C6H4AgNO2 [P21/c]
functional: r²SCAN+rVV10
m_e* (2° from a*): 1.9 m0
electron effective mass m_e* along the b direction: 2.7 m0
effective mass of electrons at an angle of 2° to the crystallographic c axis: 36 m0

LiBa2Fe2N3 [C2/c], absolute temperature 600 K
functional: r2SCAN
wavenumber below which vibrational modes carry 50% of the heat current: 49 cm^-1
wavenumber below which vibrational modes carry 90% of the heat current: 141 cm^-1

MgCN2 [R-3m], (0001) in-plane biaxial strain of +0.75%
functional: HSE06
computed electronic band gap: 5.18 eV

K2PbNpO6 [Fm-3m]
functional: r2SCAN
volume: 15.1 Å3/atom

LaSbSiO6 [P312], temperature: 300
functional: r2SCAN
phonon thermal conductivity κ_ph in the direction where it is highest, from the Boltzmann equation with r2SCAN at 300 K: 9.66 W/m·K
average lattice thermal conductivity κ_L at 300 K without isotope scattering (Boltzmann transport equation, r2SCAN): 9.00 W/m·K
fractional four-phonon contribution to the inverse lifetime of heat-carrying phonons at 300 K from Boltzmann transport theory at the r2SCAN level: 3.8 %
mean free path above which phonons carry half of the heat at 300 K (Boltzmann transport, r²SCAN): 30.4 nm
r2SCAN phonon thermal conductivity in the a direction at 300 K from Boltzmann transport theory: 9.66 W/m·K
lattice thermal cond. κ_latt ∥ b (T = 300 K, r2SCAN, Boltzmann eq.): 9.66 W/m·K

PdCd [P4/mmm]
functional: r²SCAN+rVV10
volume: 16.6 Å3/atom
measured: volume 16.64 Å³/atom (diffraction)

Sc2WC2 [C2/c]
functional: PBEsol
wavenumber of the lowest-lying optical phonon at the Brillouin zone centre (negative if imaginary): 144.8 cm^-1
electron-phonon coupling strength λ: 0.303
electron mean free path at 300 K: 6.317 nm

BAs, interstitial vanadium diffusion, zinc-blende, q = 0, unpaired electrons: 1
functional: HSE06
remark: If the spin changes on the way, to 3 unpaired electrons, the barrier in r2SCAN could be as low as 2.75 eV; If the spin changes on the way, to 3 unpaired electrons, the barrier in HSE06 could be as low as 2.60 eV; this method missed its lab check
3D migration barrier: 3.06 eV

Ca2FeO3Cl [P4/nmm]
functional: r2SCAN
Néel temperature T_N: 410 K
magnetic transition temperature from mean-field theory (MFT): 917 K
T_CW: -847 K
spin wave (SW) bandwidth W_SW: 104 meV
fastest spin-wave speed: 42 km/s
measured: Néel temperature 360 K (roughly, by Mössbauer spectroscopy, on a powder)

LaCuW2O8 [P-1]
functional: r2SCAN
bulk modulus B_0: 94 GPa

sapphire (Al2O3), Zn_Al-V_Al
functional: PBE0
remark: Zn_Al–v_Al can rearrange into a lower defect; v_Al can rearrange into a lower defect
pairing energy for (Zn_Al-V_Al) (q = -1) formed from Zn_Al (q = -1) + V_Al (q = 0) (energy cost of separating the pair): 0.28 eV
pairing energy for (Zn_Al-V_Al) (q = -2) formed from Zn_Al (q = -1) + V_Al (q = -1) (energy cost of separating the pair): -0.02 eV
pairing energy for (Zn_Al-V_Al) (q = -3) formed from Zn_Al (q = -1) + V_Al (q = -2) (energy cost of separating the pair): -0.35 eV

Nb3O7F [Cm]
functional: r2SCAN
elastic stiffness constant C11: 400 GPa
elastic stiffness constant C12: 159 GPa
elastic stiffness constant C13: 68.1 GPa
elastic stiffness constant C22: 384 GPa
elastic stiffness constant C23: 74.3 GPa
elastic stiffness constant C33: 274 GPa

Sc6Ga2O [Fm-3m]
functional: r2SCAN
rigidity modulus: 43.1 GPa
Young modulus: 111 GPa
Poisson's ratio: 0.29
mass density: 4.21 g/cm^3
bulk modulus: 86.3 GPa
universal anisotropic index: 0.59

Cr2Co2AlGa [Amm2], 1 + 1 superlattice
functional: MACE-MPA-0 (machine-learned potential)
ΔH_f: -0.10 eV/atom

Hg3ZnTe4 [R3m]
functional: vdW-DF-cx
volume: 33.3 Å3/atom

Ti8GeSb2 [C2/m]
functional: r2SCAN
Ti 3d partial density of states at the Fermi level per eV per Ti atom: 0.78
Ge 4s partial density of states at the Fermi level per eV per Ge atom: 0.008
Ge 4p partial density of states at the Fermi level per eV per Ge atom: 0.070
Sb 5s partial density of states at the Fermi level per eV per Sb atom: 0.009
Sb 5p partial density of states at the Fermi level per eV per Sb atom: 0.072

Cu2AlBS4 [I-4]
functional: r2SCAN
elastic stiffness constant C16: 0.4 GPa

Eu4Mg3H14 [P-62m]
functional: r2SCAN
Eu 5d orbital occupancy per atom: 1.5
occupied Eu 5d band center relative to the valence band maximum: -4.29 eV
Eu 4f orbital occupancy per atom: 6.9
occupied Eu 4f band center relative to the valence band maximum: -0.16 eV
H 1s orbital occupancy per atom: 1.3
occupied H 1s band center relative to the valence band maximum: -4.55 eV

FeAs4 [C2/m]
functional: r²SCAN + spin-orbit coupling
remark: The undoped crystal's own electrons and holes change the coefficient by 10 μV/K or more up to 10¹⁸ per cm³ at 300 K, up to 10¹⁹ at 600 K and up to 10²⁰ at 900 K, and the second set's often at heavier doping and lower temperature too. Those values hang on the gap, and on giving electrons and holes the same relaxation time. r2SCAN usually makes a gap too narrow. HSE06 gives these bands a gap of 0.66 eV
undoped conductivity σ divided by scattering time τ at 300 K: 0.030 ×10¹⁸ per Ω m s
undoped conductivity σ divided by scattering time τ at 600 K: 0.66 ×10¹⁸ per Ω m s
undoped conductivity σ divided by scattering time τ at 900 K: 2.7 ×10¹⁸ per Ω m s

RbGaS2 [C2/c], absolute temperature 300 K
functional: r²SCAN+rVV10
phononic part of the thermal conductivity: 1.2 W/m·K
isotopically pure κ_ph: 1.2 W/m·K
polycrystalline lattice thermal conductivity (100 nm grain size): 0.88 W/m·K
thermal diffusivity due to phonons: 0.79 mm²/s
constant-volume heat capacity: 1.47 MJ/(m³ K)
heat-capacity-weighted relative anharmonic linewidth (% of phonon frequency): 3.6

Ti3Ru4Ga [R-3m]
functional: r2SCAN
Im ε_inter at ħω = 0.5 eV: 40
Im ε_inter at ħω = 0.75 eV: 10
Im ε_inter at ħω = 1 eV: 7.6
Im ε_inter at ħω = 1.25 eV: 9.4
Im ε_inter at ħω = 1.5 eV: 20
Im ε_inter at ħω = 2 eV: 36

interface between cobalt aluminide (110) and rutile-type titanium dioxide (101)
functional: r²SCAN+rVV10
film–substrate separation: 1.55 angstrom

CaGa2Se4 [Fddd], N on Se's site, site 32h at 0.0 0.09 0.25, in the growth that favours it most
functional: r²SCAN with HSE06 band edges
remark: further charges may be stable
formation energy E_f of the defect with charge 0 for a Fermi level at the top of the valence band: 2.95 eV
formation energy E_f of the defect with charge -1 for a Fermi level at the top of the valence band: 3.67 eV

Cr(Se2O5)(HSeO3) [Pnma]
functional: r²SCAN+U
electron effective mass m*: 3.20 m0

Sr3Al2Sn4 [C2/m], (010)-oriented surface, d_slab = 6.8 Å
functional: r2SCAN
computed electronic band gap: 0.00 eV

Be4ZnSe5 [R3m]
functional: PBEsol
ε_s: 8.3

BaSnSi3O9 [P-6c2], Ba vacancy, in the growth that favours it most
functional: r²SCAN with HSE06 band edges
remark: further charges may be stable
formation energy E_f of the defect with charge -1 for a Fermi level at the top of the valence band: 5.91 eV
formation energy E_f of the defect with charge -2 for a Fermi level at the top of the valence band: 7.92 eV

SrZr4(AsO4)6 [R-3], Li_Sr center
functional: DD-RSH-CAM
(-/0) CTL above the VBM: 2.74 eV
(-/0) CTL below the CBM: 6.24 eV

InAs [P42/mnm]
functional: r²SCAN+rVV10
occupied As 4p band center relative to the valence band maximum: -2.45 eV

MgZn3S3Te [P3m1], in the CdZn3S3Te lattice
functional: HSE06
computed minimum direct energy gap: 0.965 eV

Nb5Ni2 [I4/mmm]
functional: MACE-MPA-0 (machine-learned potential)
remark: without LO-TO splitting
highest phonon wavenumber at q = 0 (without LO–TO splitting): 220 cm^-1

Zn2Ge5(NH2)4S10 [I-4]
functional: HSE06
magnetic moment per atom: 0.00 μ_B/atom